Simulation summary

Q: What does r²SCAN+rVV10 give for V_S^{0} in beta-SnS (space group Cmcm) (S-rich conditions) (remark: Another defect let the crystal relax to a form that is 8 meV per atom lower, so the crystal is unstable at 0 K, and these numbers are for the undistorted form)?
A: The change of net moment is 0.0 μB.

Task: estimate the Stillinger-Weber (force field) result for Hg4S2SeTe (space group Cm).
Answer: lowest optical phonon at the zone centre (negative if imaginary) 44.37 cm⁻¹

Q: What does DFT-r2SCAN give for Ti2Nb5Mo (space group I4/mmm)?
A: The states at the Fermi level per eV per atom of its element (Ti 3d) is 1.53, the states at the Fermi level per eV per atom of its element (Nb 4d) is 1.15 and the states at the Fermi level per eV per atom of its element (Mo 4d) is 0.82.

Task: estimate the r²SCAN+rVV10 result for ordered Mg0.5Zn0.5Se (space group Pmn21).
Answer: bulk modulus 58 GPa

Q: What does DFT-r2SCAN give for Ni5Ge (space group Cmmm)?
A: The elastic constant (C44) is 124 GPa, the elastic constant (C55) is 117 GPa and the elastic constant (C66) is 120 GPa.

Task: estimate the r²SCAN+rVV10 result for an orthorhombic AlInN2(100) [wurtzite (11-20)]/hexagonal MoSe2(0001) stack.
Answer: work of separation 0.463 J/m², shortest distance across 2.99 Å and interface dipole 0.170 eV

Q: What does r²SCAN+rVV10 give for C6H12N2O7Te (space group P-1)?
A: The volume is 8.9 Å³ per atom.
Measurements on it find a volume of 9.31 Å³/atom (120 K, diffraction).

Task: estimate the r²SCAN with HSE06 band edges result for Ni on Sc's site in Sc3GaO6 (space group R-3) (in the growth that favours it most).
Answer: formation energy with Fermi level at valence band top (charge +3) -0.33 eV, formation energy with Fermi level at valence band top (charge +2) -0.20 eV, formation energy with Fermi level at valence band top (charge +1) 0.21 eV, formation energy with Fermi level at valence band top (charge 0) 1.71 eV, formation energy with Fermi level at valence band top (charge -1) 3.66 eV and formation energy with Fermi level at valence band top (charge -2) 8.81 eV

Task: estimate the DFT-r2SCAN result for AuIr5S8 (space group F-43m).
Answer: permittivity at 633 nm (ε1) 11 and permittivity at 633 nm (ε2) 11

Task: estimate the DFT-r2SCAN result for Ti6IrBi (space group Pm-3) (+1.5% biaxial strain parallel to (001)).
Answer: density of states within about 0.2 eV of the Fermi level 1.013 states/eV per atom, energy relative to the unstrained cell 6.073 meV/atom and mean in-plane stress, positive in tension 3.669 GPa

Q: What does DFT-r2SCAN give for VCoPt14 (space group P4/mmm)?
A: The resistivity times mean free path along worst axis is 10.2 ×10⁻¹⁶ Ω m² and the spin polarisation of current is 1 %.

Q: What does DFT-r2SCAN give for Ca2RhTiO6 (space group P21/c) (at a temperature of 300 K)?
A: The lattice thermal conductivity (a) is 6.0 W/(m K), the lattice thermal conductivity (b) is 6.0 W/(m K) and the lattice thermal conductivity (c) is 6.8 W/(m K).

Q: What does DFT-r2SCAN give for NiAuZn4 (space group C2/m)?
A: The states at the Fermi level is 0.32 per eV per atom.

Task: estimate the DFT-r2SCAN result for Sc2AgGa3 (space group Pmm2).
Answer: lowest optical phonon at the zone centre (negative if imaginary) 81.01 cm⁻¹

Q: What does r²SCAN+SOC give for BaNi2S4 (space group P21/m)?
A: The r2SCAN gap with the coupling is 0.77 eV.

Q: What does r²SCAN with HSE06 band edges give for Na vacancy in NaS2 (space group I-42d) (site 8d at 0.27 0.25 0.12, in the growth that favours it most) (remark: further charges may be stable)?
A: The formation energy with Fermi level in mid gap is 0.32 eV.